orthorhombic bismuth trifluoride (BiF₃) [#44] | r2SCAN+rVV10 | average volume of bismuth atoms by Bader partitioning 17.3 Å3 | average volume of fluorine atoms by Bader partitioning 12.9 Å3
tetragonal ScZrFeRh [#99] | r2SCAN | C11 257 GPa | C12 82.7 GPa | C13 82.4 GPa | C33 229 GPa | C44 53.8 GPa | C66 56.8 GPa
monoclinic Pr₂(HPO₃)₃·H₂O [#14], substitutional Ca on the Pr site, site 4e at 0.09 0.21 0.46 | DD-RSH-CAM (remark: further charges may be stable; 4f levels left out) | charge-state transition level (0/-) referenced to the VBM 2.36 eV | charge-state transition level (0/-) under the CBM 7.45 eV
CrVO4-type thallium(III) phosphate | SOGGA11 | V/N 14.6 Å^3/atom [expt.: volume = 12.73 Å³/atom (diffraction)]
trigonal NaBaLaBr₆ [#143], +0.5% biaxial strain in the (0001) plane | HSE06 (remark: doubtful: the differences between the cells may be largely numerical noise or rounding) | CBM effective mass 1.29 mₑ
tetragonal Mn₂Ir₉Zn [#123] | r2SCAN | average volume of manganese atoms by Bader partitioning 8.9 Å3 | average volume of iridium atoms by Bader partitioning 15.6 Å3 | average volume of zinc atoms by Bader partitioning 9.3 Å3
monoclinic MnIr₃ [#12] | r2SCAN | Mn 3d orbital occupancy per atom 5.6 | barycentre of the filled part of the Mn 3d band referenced to the Fermi energy -3.01 eV | Ir 5d orbital occupancy per atom 7.9 | barycentre of the filled part of the Ir 5d band referenced to the Fermi energy -3.70 eV
CuAl5 [I4/mcm] | r2SCAN+SOC | V/N 16.1 Å^3/atom
tetragonal Pd₂₁Ge₈ [#88], neutral Ge-site vacancy, site 16f at 0.1 0.05 0.68, Ge-rich | r2SCAN | formation enthalpy 2.45 eV
rhombohedral Ba₂NiRhGa₆ [#166] | r2SCAN | resistivity–mean free path product along the worst axis 35.9 ×10⁻¹⁶ Ω m²
monoclinic K₂ZrGe₂O₇ [#15] | r2SCAN | optical dielectric constant 3.21 | ionic dielectric constant ε_ion 8.88 | refractive index 1.79 | birefringence δ 0.074 | optical reflectivity at photon energies below Eg 0.080 | electronic part of the polarisability (αel) 17.6 Å³ per formula unit
monoclinic Ca₂LuWO₆ [#12] | r2SCAN+U shifted to the HSE06 gap | real part of the refractive index at 589 nm with the electric field 24° off the a axis 2.19 | n (λ = 589 nm, E at 14° to b) 2.22 | refractive index at 589 nm at 54° to the c axis 2.25
orthorhombic NaPdNp₂S₄ [#63] | r2SCAN | plasma frequency 0.76 eV | rms Fermi velocity ⟨v_F²⟩^(1/2) 1.30 ×10⁵ m/s | product of resistivity and mean free path 123 ×10⁻¹⁶ Ω m² | ωp,min 0.30 eV | largest principal value of ωp 1.09 eV | resistivity–mean free path product along the best axis 65.5 ×10⁻¹⁶ Ω m²
triclinic C₁₃H₁₁N₃O₂ [#2] | r2SCAN+SOC | SOC-induced valence-band spin splitting 0.00 meV | valence-band spin-splitting strength αv 0.00 eV Å | conduction band spin-splitting energy 0.00 meV | linear spin-splitting coefficient of the conduction band 0.00 eV Å
orthorhombic Ba₂Au₃Ge [#25] | r2SCAN | Fermi-level density of states 0.49 per eV per atom
Fm-3m AgCl(100) on P63/mmc MoSe2(0001) | r2SCAN+rVV10 | separation work 0.457 J m⁻² | minimum atom–atom distance between film and substrate 3.17 Å | interface dipole potential 0.542 eV